Simulation summary

| formula | space group | system | theory | remark | result | experiment |
|---|---|---|---|---|---|---|
| barium lead titanium oxide BaPbTi2O6 | Pmm2, orthorhombic | - | GW (G0W0@PBE) | - | theoretical energy band gap 4.02 eV | - |
| TmVO3 | Pnma | - | DFT (r2SCAN) | - | E_f -3.36 eV per atom | - |
| iron hafnium sulfide FeHf4S8 | C2/m, monoclinic | - | DFT (r2SCAN) | - | maximum spin moment within an atomic sphere 2.99 μB | - |
| Rb2GeTeO6 | R3 | - | DFT (r2SCAN) | - | electron band mass 0.50 m_0 | - |
| W-for-Ti substitution at the TiN/In0.5Ga0.5As interface, TiN(001) ∥ In0.5Ga0.5As(001) | - | at a coverage of 1.44 × 10¹⁴ atoms cm⁻² | DFT (r2SCAN) | the Fermi level reaches a band edge; an idealized interface; this method failed its lab check on Si and Ge | electron barrier change due to interface doping, Φ_Bn(doped) − Φ_Bn(clean) -0.08 eV | - |
| BiGaTeO6 | P312 | - | GW (G0W0@r2SCAN) | - | theoretical smallest direct gap 4.35 eV; quasiparticle weight at the valence band maximum 0.78; QP weight at the CBM 0.82; theoretical SOC-corrected band gap 3.66 eV; theoretical minimum direct band gap with spin-orbit coupling 3.68 eV | band gap 3.49 eV (298 K, UV-vis diffuse reflectance) |
| silver palladium fluoride Ag2PdF6 | P4_2/mnm, tetragonal | (110)-oriented surface, outermost layer F, subsurface 2 F, from the bulk band edges | hybrid DFT (HSE06) | - | CBM depth below vacuum 6.29 eV | - |
| Y-Sc-In compound YSc2In3 | P4/mmm, tetragonal | - | DFT (r2SCAN) | - | Y 4d projected DOS at the Fermi level (states/eV per Y atom) 0.35; Sc 3d projected DOS at the Fermi level (states/eV per Sc atom) 0.63; In 5s projected DOS at the Fermi level (states/eV per In atom) 0.056; In 5p projected DOS at the Fermi level (states/eV per In atom) 0.15 | - |
| GaAl4BP6 | Cm, monoclinic | +3% strain along [010], no Poisson relaxation | DFT-PBEsol | - | electron band mass 0.38 m_0 | - |
| NaGeWO5 | C2/c, monoclinic | - | hybrid DFT (HSE06) | - | magnitude of the largest W magnetic moment within atomic spheres 0.43 μB | - |
| CaGd2S2F4 | I4/mmm, tetragonal | - | DFT (r2SCAN) | - | electric field gradient V_zz at Ca -0.28 ×10²¹ V/m²; η of the EFG at Ca 0.00; absolute value of eQV_zz/h at the calcium nucleus 0.275 MHz; highest zero-field quadrupole resonance frequency of the Ca nuclei 0.059 MHz; electric field gradient V_zz at Gd 3.90 ×10²¹ V/m²; η of the EFG at Gd 0.01 | - |
| film of cubic magnesium oxide (100) on tetragonal copper aluminum ditelluride (001) | - | - | r2SCAN+rVV10 | - | work of separation 0.208 J m⁻²; shortest nearest-neighbour distance across the interface 3.10 Å; potential step due to the interface dipole -0.230 eV | - |
| Ca-Ag-Zn-Ga compound CaAgZnGa2 | I-4m2, tetragonal | - | DFT (r2SCAN) | - | electric field gradient V_zz at Ca 0.79 ×10²¹ V/m²; η of the EFG at Ca 0.00; absolute value of eQV_zz/h at the calcium nucleus 0.778 MHz; highest zero-field quadrupole resonance frequency of the Ca nuclei 0.167 MHz; electric field gradient V_zz at Ag -0.46 ×10²¹ V/m²; η of the EFG at Ag 0.00 | - |
| RbK(NO3)2 | C2/c, monoclinic | - | DFT (r2SCAN) | - | √⟨u_a²⟩ of N at 298 K 0.173 Å; root mean square displacement (RMSD) of N along the crystallographic b axis at 298 K 0.182 Å; u_rms,∥c(N, 298 K) 0.176 Å; √⟨u_a²⟩ of O at 298 K 0.228 Å; root mean square displacement (RMSD) of O along the crystallographic b axis at 298 K 0.204 Å; u_rms,∥c(O, 298 K) 0.233 Å | - |
| cubic calcium selenide (100)/orthorhombic strontium pyroniobate (010) interface | - | - | r2SCAN+rVV10 with HSE06 band edges | - | valence-band edge of CaSe above that of Sr2Nb2O7 2.96 eV; conduction-band edge of CaSe above that of Sr2Nb2O7 1.75 eV | - |
| Sc-Sn compound Sc3Sn | Pm-3m, cubic | - | DFT (LDA) | - | second-order elastic constant C44 48.91 GPa; VRH Poisson's ratio 0.285; v_L (polycrystal) 5.029 km/s; polycrystalline transverse sound velocity 2.758 km/s; Debye temperature (elastic) 331.4 K | - |
| zinc phosphide Zn4P | Pm-3m, cubic | - | PET-OMAD-S (machine-learned potential) | - | mean atomic volume 19.5 Å^3/atom | - |
| AgGaO(SO4) | C2/c | - | DFT (r2SCAN) | - | hull distance 73 meV/atom; energy of cohesion 4.22 eV per atom; density 5.16 g/cm^3 | - |
| NiCu2Zn9 | P-1 | - | DFT (r2SCAN) | - | electric field gradient V_zz at Cu -0.99 ×10²¹ V/m²; η of the EFG at Cu 0.63; absolute value of eQV_zz/h at the copper nucleus 5.26 MHz; highest zero-field quadrupole resonance frequency of the Cu nuclei 2.80 MHz | - |
| thallium lanthanum dysprosium telluride Tl3La2DyTe6 | C2/m, monoclinic | - | r2SCAN+rVV10 | - | hole effective mass m_h* at 2° from the (001) normal 0.22 m_0; effective mass of holes in the plane normal to that direction 0.31 m_0 | - |
| Hf–Al–Zr–Ti–O glass (15.7 at.% Hf, 9.1 at.% Al, 7.7 at.% Zr, 2.4 at.% Ti and 65.2 at.% O) | - | - | r2SCAN+rVV10 | a learned potential made the glass; this method failed its lab check; its conductivities tend to be low | k_AF (T = 300 K) 0.920 W m-1 K-1; α(300 K) 0.359 mm²/s | - |
| ruthenium monosilicide (RuSi) | C2/m, monoclinic | - | DFT (r2SCAN) | - | electric field gradient V_zz at Ru -8.61 ×10²¹ V/m²; η of the EFG at Ru 0.16; absolute value of eQV_zz/h at the ruthenium nucleus 95.8 MHz; highest zero-field quadrupole resonance frequency of the Ru nuclei 28.6 MHz; electric field gradient V_zz at Si -3.33 ×10²¹ V/m²; η of the EFG at Si 0.31 | - |
| SrAg2SeTe | P3m1, trigonal | - | DFT-PBEsol | - | mean atomic volume 25.9 Å^3/atom | - |
| Nd-Zn-Ga compound Nd2Zn2Ga3 | Cmcm, orthorhombic | - | isotropic Eliashberg theory in PBEsol | - | isotropic Eliashberg T_c 0.3 K | - |
| Lu2Cu(SO4)2(TeO3)2 | P-1, triclinic | - | r2SCAN+U | - | shortest S–O bond length 1.46 Å; shortest Te–O bond length 1.88 Å; shortest Cu–O bond length 1.95 Å; shortest Lu–O bond length 2.21 Å | - |
| Ca4Rh7Sn6 | Im-3m | - | DFT (r2SCAN) | - | E_f -0.67 eV per atom | - |
| rubidium lanthanum magnesium selenide RbLaMgSe3 | Cmcm, orthorhombic | - | r2SCAN+rVV10 | - | electric field gradient V_zz at Rb 0.24 ×10²¹ V/m²; η of the EFG at Rb 0.00; absolute value of eQV_zz/h at the rubidium nucleus 0.788 MHz; highest zero-field quadrupole resonance frequency of the Rb nuclei 0.394 MHz; electric field gradient V_zz at La 8.40 ×10²¹ V/m²; η of the EFG at La 0.37 | - |
| La2Rh4AsP3 | P-4m2, tetragonal | - | DFT (r2SCAN) | - | elastic constant C11 207 GPa; elastic constant C12 89.8 GPa; elastic constant C13 131 GPa; elastic constant C33 239 GPa; elastic constant C44 81.8 GPa; elastic constant C66 43.0 GPa | - |
| iron molybdenum sulfide FeMo3S4 | P-1, triclinic | - | DFT (r2SCAN) | - | elastic shear modulus 46.4 GPa; E 120 GPa; Poisson's ratio 0.29; density 5.77 g/cm^3; hydrostatic bulk modulus 85.5 GPa; universal elastic anisotropy (A_U) 2.6 | - |
| Ag3SeF8 | C222, orthorhombic | - | DFT (r2SCAN) | - | plasma frequency 0.45 eV; rms Fermi velocity ⟨v_F²⟩^(1/2) 0.48 ×10⁵ m/s; interconnect figure of merit ρλ 175 ×10⁻¹⁶ Ω m²; smallest intraband plasma frequency 0.14 eV; maximum plasma frequency 0.72 eV; product of resistivity and electron mean free path along the most favourable axis 75.4 ×10⁻¹⁶ Ω m² | - |
| iron platinum chloride Fe2PtCl8 | C2/m, monoclinic | - | r2SCAN+U+rVV10 | - | hull distance 134 meV/atom; density 3.39 g/cm^3; ΔH_f (incl. SOC) -0.818 eV per atom | - |
| CrTeS | F-43m, cubic | - | DFT (r2SCAN) | - | average on-site IFC (Cr) 159 N/m; average on-site IFC (Te) 82 N/m; average on-site IFC (S) 140 N/m | - |